Simulation summary

formula  space group  system  experiment  theory  remark  result
Y2Ag7Al3  P2/m, monoclinic  -  -  r2SCAN meta-GGA  -  spectral extent of optical hyperbolicity 0.00 eV; average interband dielectric loss factor ε″ over the 800–2500 nm band 37
ZrCoAs  F-43m, cubic  (001) in-plane biaxial strain of +2.4%  -  SCAN0  -  computed band gap 2.54 eV
magnesium selenide (MgSe)  I-43m, cubic  -  -  r2SCAN+rVV10  -  V/N 32.7 Å3/atom
MgBe2As2  P-3m1, trigonal  -  -  r2SCAN meta-GGA  -  hull distance 0.0 meV/atom; atomization energy per atom 3.45 eV per atom; density 4.02 g/cm3
Rb2CuTe2  C2/m, monoclinic  -  -  r2SCAN+rVV10  -  3d-projected local density of states at the Fermi level per eV per copper atom 0.23; 5s-projected local density of states at the Fermi level per eV per tellurium atom 0.010; 5p-projected local density of states at the Fermi level per eV per tellurium atom 0.58
SrAuAl  P2_13, cubic  -  -  r2SCAN meta-GGA  -  Im ε_inter at ħω = 0.5 eV 47; Im ε_inter at ħω = 0.75 eV 39; Im ε_inter at ħω = 1 eV 22; Im ε_inter at ħω = 1.25 eV 30; Im ε_inter at ħω = 1.5 eV 32; Im ε_inter at ħω = 2 eV 17
Li2EuGeO4  I-42m  -  -  r2SCAN+U  -  mean combined spin moment of each Eu atom and the polarization it induces 7 μ_B
CsIrSe2  R3m  -  -  DFT (PBEsol)  doubtful  orientationally averaged electronic relative permittivity εr,∞ 10.83; κl,avg (300 K) 6.880 W/m·K; phonon thermal conductivity perpendicular to the c-axis at 300 K 9.226 W/m·K; phonon thermal conductivity along the c-axis at 300 K 2.188 W/m·K; mean κ_lat of the monoisotopic crystal at T = 300 K 7.068 W/m·K; zero-frequency electronic refractive index (directional average) 3.291
Sr3AlN3  Cmce, orthorhombic  -  -  r2SCAN+rVV10  -  heat of formation -1.02 eV per atom
RbCd7Tl3In3Sb13  R3m, rhombohedral  -  -  r2SCAN+rVV10  -  modulus of rigidity 18 GPa; Young's modulus E 46 GPa
barium metasilicate (BaSiO3)  P2_12_12_1, orthorhombic  -  -  r2SCAN meta-GGA  -  temperature derivative of the valence band maximum energy at 300 K without thermal expansion 0.91 meV/K; VBM ZPR (fixed lattice) 416 meV; valence band edge shift at 300 K (fixed lattice) 602 meV
Sb6S3Se2Te4  Cm, monoclinic  -  -  optB88-vdW  -  heat of formation -0.20 eV per atom
La3Np2O10  P-1, triclinic  -  -  r2SCAN+U  -  average Bader volume of La 17.8 Å3; average Bader volume of Np 14.4 Å3; average Bader volume of O 13.2 Å3
Na5Tb4Si4O16F  I-4, tetragonal  evaluated at temperature T = 300 K  -  r2SCAN meta-GGA  -  lattice component of thermal conductivity (κl) 1.7 W/m·K; monoisotopic lattice thermal conductivity 1.7 W/m·K; lattice thermal conductivity at a grain size of 100 nm 1.4 W/m·K; lattice component of thermal diffusivity 0.66 mm²/s; volumetric specific heat at constant volume 2.54 MJ/(m³ K)
magnesium orthogermanate (Mg2GeO4)  I4/mmm, tetragonal  -  Mg2GeO4 (Fd-3m): refractive index = 1.769 (powder, at 589 nm, grain immersion in white light)  r2SCAN meta-GGA  -  onset energy of strong light absorption (abs. coeff. 10/μm) 5.490 eV; optical reflectance for 589 nm light 8.499 %; refractive index at a wavelength of 589 nm 1.823; extinction coefficient k at 589 nm 0.000; refractive index at a wavelength of 193 nm 2.089; extinction coefficient k at 193 nm 0.282
amorphous As47Te53  -  -  -  r2SCAN+rVV10  a learned potential made the glass  harmonic phonon specific heat at 500 K 0.239 kJ/(kg K); harmonic phonon specific heat at 600 K 0.240 kJ/(kg K)
TiFeAl  Cmcm, orthorhombic  -  -  r2SCAN meta-GGA  -  zz component of the Al electric-field-gradient tensor in its principal axis system -1.77 ×10²¹ V/m²; Al quadrupolar asymmetry parameter ηQ 0.31; modulus of the aluminum nuclear quadrupole coupling e²Qq/h 6.28 MHz; highest-frequency Al NQR line 1.85 MHz
ScIn3S6  I4_1/amd, tetragonal  -  -  r2SCAN+rVV10  -  computed minimum direct energy gap 1.34 eV
Sr4Cu3Mn2O4S4  Ibam, orthorhombic  -  -  r2SCAN meta-GGA  -  modulus of rigidity 55.6 GPa; Young's modulus E 139 GPa; lateral contraction ratio ν 0.25; density 5.11 g/cm3; B 88.4 GPa; universal anisotropy 0.40
scandium metaphosphate (ScP3O9)  Cc, monoclinic  -  -  r2SCAN shifted to the HSE06 gap  -  direct-transition absorption onset at α = 1 × 10⁴ cm⁻¹ 7.44 eV; computed onset–gap separation (E_onset − E_gap) 0.05 eV; direct-transition absorption onset at α = 10 × 10⁴ cm⁻¹ 7.56 eV; direct absorption coefficient at 589 nm 0.00 per μm; theoretical maximum power conversion efficiency of a 0.5 μm thick solar cell from direct absorption 0.0 %
TaPd7  I4/mmm  -  -  r2SCAN meta-GGA  -  real permittivity ε′ at 633 nm -10; dielectric loss factor ε″ at 633 nm wavelength 30
C10H10CoN12O2  P2_1/c, monoclinic  -  -  HSE06 hybrid DFT  -  computed minimum direct energy gap 3.61 eV
Fd-3m ZnGa2O4(110) on F-43m AlSb(110)  -  -  -  r2SCAN+rVV10  -  separation work 1.51 J m⁻²; minimum distance across the interface d_min 1.79 Å; interfacial dipole 0.02 eV
Li2SiS3  Cmc2_1, orthorhombic  -  a = 11.664, b = 6.735, c = 5.926 Å (300 K, powder X-ray diffraction, on the paper's own axes), density = 1.97 g/cm³ (equilibrium orthorhombic, calculated from lattice parameters)  r2SCAN meta-GGA  -  a-axis length 11.62 Å; b lattice parameter 6.760 Å; lattice parameter c 5.976 Å; density 1.954 g/cm3; mean nearest-neighbour distance 2.207 Å; shortest Li–X distance (X in the first shell) 2.416 Å
MnFeHfSn2  I-4m2  -  -  DFT (PBEsol)  doubtful  MCA energy (positive for easy-axis anisotropy) -0.259 meV/atom; magnetocrystalline anisotropy energy density (positive for an easy axis) -2.285 MJ/m³
cubic calcium oxide (100) on top of cubic gallium arsenide (110)  -  -  -  r2SCAN+rVV10  -  separation work 0.467 J m⁻²; minimum distance across the interface d_min 1.92 Å; interfacial dipole -1.80 eV
BaPdS2  Cmcm, orthorhombic  evaluated at temperature T = 600 K  -  r2SCAN+rVV10  -  frequency ω at which the normalized cumulative κL reaches 50% 55 cm^-1; frequency ω at which the normalized cumulative κL reaches 90% 153 cm^-1
Mg4PdAu5  P4/mmm, tetragonal  -  -  r2SCAN meta-GGA  -  average Bader volume of Mg 5.6 Å3; average Bader volume of Pd 16.5 Å3; average Bader volume of Au 26.6 Å3
TaFe2B2  I4/mmm, tetragonal  -  -  r2SCAN meta-GGA  -  μ0M 1.00 T; degree of spin polarisation at the Fermi energy 13 %
HfTi5Ga4  P4/m  -  -  PET-OMat-S (machine-learned potential)  -  heat of formation -0.41 eV per atom
Rb4TlCu3F12  Im-3m, cubic  -  -  r2SCAN+U  -  electron occupation of the 4p subshell per rubidium atom 6.0; Rb 4p-band center vs. VBM (occupied states) -9.24 eV; electron occupation of the 6s subshell per thallium atom 1.2; Tl 6s-band center vs. VBM (occupied states) -4.21 eV; electron occupation of the 6p subshell per thallium atom 0.5; Tl 6p-band center vs. VBM (occupied states) -6.01 eV
Ta2Cr2C3  C2/m, monoclinic  -  -  r2SCAN meta-GGA  -  N(EF) with SOC 0.35 per eV per atom; atomisation energy per atom including spin-orbit effects 6.80 eV per atom